Calculated properties

optB88-vdW run on Fe3Al in Fm-3m finished: formation energy = -0.19 eV/atom [experimental value: formation enthalpy -78 kJ/mol (assessed experimental data)]
r2SCAN + spin-orbit coupling run on VRb2S3 in Cmcm finished: spin magnetisation = 0.07 T
r2SCAN+rVV10 run on YVSe4 in P-1 finished: shear modulus = 10.0 GPa, Young's modulus = 25.7 GPa, Poisson ratio = 0.29, density = 4.58 g/cm³, hydrostatic bulk modulus = 19.1 GPa, universal anisotropy index = 2.1
r2SCAN + spin-orbit coupling run on K3Tl5Br8 in R-3m finished: valence spin splitting = 0.00 meV, valence spin splitting coefficient α = 0.00 eV Å, conduction spin splitting = 0.00 meV, conduction spin splitting coefficient α = 0.00 eV Å
r²SCAN run on CsCO2N6 in P2_1/c finished: energy above hull = 679 meV/atom, cohesive energy = 4.28 eV/atom, density = 2.75 g/cm³
r²SCAN run on InPd3Ti in C2/c finished: permittivity at 633 nm (ε1) = 1.9, permittivity at 633 nm (ε2) = 23
PBEsol run on AlCo2Si, (110)-oriented film, ca. 8 Å thick, in the ordered crystal's own setting, outermost Al sites occupied by Ga finished: mean distance to the nearest neighbour = 2.351 Å, height between the outermost atoms = 5.931 Å, distance from a replaced site to the nearest atom of the rest of the film = 2.535 Å
r2SCAN+rVV10 run on C19H16N2OS in P1 finished: elastic constant (C11) = 14.9 GPa, elastic constant (C12) = 8.5 GPa, elastic constant (C13) = 9.6 GPa, elastic constant (C22) = 21.9 GPa, elastic constant (C23) = 7.9 GPa, elastic constant (C33) = 21.4 GPa
r²SCAN run on TiAcKO4 in P4/nmm finished: volume = 14.8 Å³/atom
r2SCAN shifted to the HSE06 gap run on AgAsSe2 in R-3m finished: refractive index at 589 nm (across c) = 6.73, refractive index at 589 nm (along c) = 6.63
HSE06 run on Mn2O9P2 in Pnma finished: sizes of the largest moments within atomic spheres (Mn) = 2.65 μB
r²SCAN run on Hf3C2S in P6_3/mmc finished: states at Fermi level with spin-orbit coupling = 0.15 per eV per atom, cohesive energy with spin-orbit coupling = 7.40 eV/atom
r2SCAN+rVV10 run on amorphous Ta0.68Al0.25Zr0.07O2.21 (remark: a learned potential made the glass) finished: harmonic heat capacity (500 K) = 0.406 J/(g K), harmonic heat capacity (600 K) = 0.422 J/(g K)
r²SCAN run on In5HfMg4 in P4/mmm finished: volume = 22.3 Å³/atom
r2SCAN+U run on NiGeO3(10-14) in R-3, O-terminated, with 2 O beneath finished: surface energy = 1.34 J/m2
r²SCAN run on Pd4VHf2As4 in Pm finished: mean Bader charge (Hf) = 1.77 e, mean Bader charge (V) = 1.15 e, mean Bader charge (Pd) = -0.45 e, mean Bader charge (As) = -0.72 e
r2SCAN+U and HSE06 run on RbFeCl3·2H2O in Pcca finished: electronic permittivity = 2.66, ionic permittivity = 6.26, refractive index = 1.63, birefringence = 0.095, reflectance below the gap = 0.058, electronic polarisability = 14.8 Å³ per formula unit
r²SCAN run on Cu5Ni5La2 in Pmmm finished: permittivity at 633 nm (ε1) = -7.9, permittivity at 633 nm (ε2) = 20
r²SCAN run on Sn4IrY2 in Amm2 (remark: metallic, and in good metals electrons carry most of the heat) finished: bulk over shear modulus = 2.94, longitudinal sound speed = 3.71 km/s, transverse sound speed = 1.80 km/s, mean sound speed = 2.02 km/s, Debye temperature = 206 K, minimum lattice thermal conductivity = 0.48 W/(m K)
r2SCAN+rVV10 run on MgZn2P2 in P-3m1 finished: theoretical band gap = 0.92 eV
HSE06 run on Ga2OF4 in P2_1/c finished: theoretical band gap = 4.99 eV
r²SCAN run on Cu3Te2 in P2_1/m finished: plasma frequency = 3.41 eV, rms Fermi velocity = 4.81 ×10⁵ m/s, resistivity times mean free path = 22.4 ×10⁻¹⁶ Ω m², lowest plasma frequency = 2.15 eV, highest plasma frequency = 3.99 eV, resistivity times mean free path along best axis = 17.2 ×10⁻¹⁶ Ω m²
r²SCAN run on Ga12Pt7Ba2 in P-6 finished: volume = 18.1 Å³/atom
HSE06 run on beta-AlK3F6 in I4/m finished: formation energy = -3.29 eV/atom [experimental value: AlK3F6 (I41/a): formation enthalpy -795 kcal/mol (298 K)]
SG4 run on LaCuTe in P-6m2 (remark: doubtful) finished: mean Fermi velocity = 3.387 10⁵ m/s
PET-MAD-S 1.6 (machine-learned potential) run on W3VCN in Imm2, +3% biaxial strain in the (010) plane, other dimensions held finished: energy relative to the unstrained cell = 43.06 meV/atom, mean in-plane stress, positive in tension = 17.91 GPa
r²SCAN run on CuSc0.767Al0.233O2 in P6_3/mmc, disordered solid solution finished: mixing energy = 30.2 meV/atom, interaction parameter = 0.676 eV per shared site, density = 4.70 g/cm³, volume above Vegard's law = 0.1 %
r2SCAN shifted to the HSE06 gap run on cubic perovskite BaLiH3 finished: refractive index at long wavelengths = 2.05, electronic permittivity = 4.21, refractive index at 589 nm = 2.14, Abbe number = 17, onset of direct absorption at 1 per μm = 3.67 eV, theoretical onset above band gap = 0.41 eV
r2SCAN+rVV10, for the best-conducting or the mean polarisation run on Sn6HgAu12 in R-3 finished: energy of the lowest plasmon for the best-conducting or the mean polarisation = 10.85 eV
r²SCAN run on Sc3GaO6 in R-3 finished: specific heat at 300 K = 0.634 J/(g K)
r2SCAN+rVV10 run on Th2TlK3S6 in C2/m finished: nearest neighbours (Th–S) = 2.62 Å, nearest neighbours (K–S) = 3.06 Å, nearest neighbours (Tl–S) = 3.13 Å
r2SCAN shifted to the HSE06 gap run on LuHSe in P-6m2 finished: theoretical onset above band gap = 0.55 eV, onset of direct absorption at 10 per μm = 3.81 eV, direct absorption at 589 nm = 0.00 per μm, efficiency of an ideal solar cell 0.5 μm thick by direct absorption = 6.3 %